Calculated properties

formula & symmetry & system & observed & method & remark & cell volume per atom [Å³/atom] \\
\hline
Co1 Fe1 Sc1 Ta1 & P4mm, no. 99 & - & - & DFT (r2SCAN) & - & 15.1 \\
Ag2 Cr1 O16 Sc2 W3 & P-4m2, no. 115 & - & - & DFT (r2SCAN) & - & 13.5 \\
C₆H₆Au₂N₄Sn & C2/c, no. 15 & - & volume 16.35 Å³/atom (295 K, diffraction) & r2SCAN+rVV10 & - & 15.2 \\
Ga1 Pd2 Ta1 & P4/mmm, no. 123 & - & - & DFT (r2SCAN) & - & 15.2 \\
Al1 As6 Ga6 Sb1 & R3m, no. 160 & (11-20) in-plane biaxial strain of -3% & - & DFT (PBEsol) & - & 22.6 \\
Mg1 Si1 Sr1 & Pnma, no. 62 & - & - & DFT (r2SCAN) & - & 25.3 \\
CoNiAl & P3m1 & - & - & hybrid DFT (HSE06) & doubtful: the cell isn't fully relaxed & 12.7 \\
O5 V3 & Cc, no. 9 & - & O5 V3 (C2/c): volume 10.17 Å³/atom (diffraction) & r2SCAN+U & - & 10.3 \\
Ga5P4As & Imm2 & - & - & r2SCAN+D3(BJ) & - & 20.4 \\
ordered Hf₂.₅Zr₁.₅N & Ibam, no. 72 & - & - & DFT (r2SCAN) & - & 18.6 \\
Ir1 Mn1 Zr2 & P4/mmm, no. 123 & - & - & DFT (r2SCAN) & - & 18.1 \\
GeSb2S4 & R3m & - & - & r2SCAN+rVV10 & - & 23.3 \\
Ag1 Ga3 Mg1 & P2₁/m, no. 11 & - & - & DFT (r2SCAN) & - & 18.0 \\
cubic pyrochlore Cd₂Re₂O₇ & - & - & volume 12.13 Å³/atom (diffraction) & BEEF-vdW & - & 12.8 \\
Al1 Pd12 Sc3 & P4/mmm, no. 123 & - & - & DFT (r2SCAN) & - & 15.4 \\
SrSnO3 & R-3 & - & SrSnO3 (Pnma): volume 13.13 Å³/atom (diffraction) & r2SCAN+D3(BJ)-ATM & - & 14.6 \\
Ba1 Bi5 & Cmmm, no. 65 & - & - & r2SCAN+rVV10 & - & 33.6 \\
Ni1 Pd1 Sn4 & P4/mmm, no. 123 & at 4 gigapascals & - & DFT (PBEsol) & - & 20.3 \\
Cl2 Cu1 O2 Sr2 & I4/mmm, no. 139 & uniaxial [110] strain of +2% & unstrained Cl2 Cu1 O2 Sr2 (I4/mmm): volume 17.63 Å³/atom (diffraction) & PET-OMat-S (machine-learned potential) & - & 18.4 \\
Lu2 S2 Se1 & Immm, no. 71 & - & - & r2SCAN+rVV10 & - & 25.2 \\
Ca1 N2 Zr1 & R-3m, no. 166 & at 12 gigapascals & - & TM & - & 12.5 \\
Ag2 Li11 Mg1 Ni4 & Cm, no. 8 & - & - & MACE-MPA-0 (machine-learned potential) & - & 14.3 \\
Au1 Hg3 Pt2 & P4/mmm, no. 123 & at 3 gigapascals & - & HISS & - & 17.7 \\
Mo1 O8 Sc1 Sr4 & P2/m, no. 10 & - & - & r2SCAN+U & - & 14.4 \\
ordered InSb₂O₄Br₀.₅Cl₀.₅ & I4/mmm, no. 139 & - & - & rSCAN & - & 15.4 \\
Sr5Si2P & I4/mcm & - & - & DFT (r2SCAN) & - & 30.9 \\
ordered Sr₀.₅Ca₀.₅As & P-6m2, no. 187 & - & - & BEEF-vdW & - & 29.7 \\
Al1 Pd1 Ru1 Sc1 & Pmmm, no. 47 & - & - & DFT (r2SCAN) & - & 15.1 \\
ordered HgS₀.₈Te₀.₂ & I-4, no. 82 & - & - & DFT (r2SCAN) & - & 27.7 \\
alpha-AgGaO₂ & - & at 10 gigapascals & AgGaO2 (Pna21) at ambient pressure: volume 13.59 Å³/atom (293 K, diffraction) & DFT (PBEsol) & - & 11.3 \\
Pt2 Rb1 S3 & R-3m, no. 166 & - & - & DFT (r2SCAN) & - & 24.5 \\
Ni2 Pd3 Pt1 Si3 & Amm2, no. 38 & (001) in-plane biaxial strain of +0.75% & - & DFT (PBEsol) & - & 13.0 \\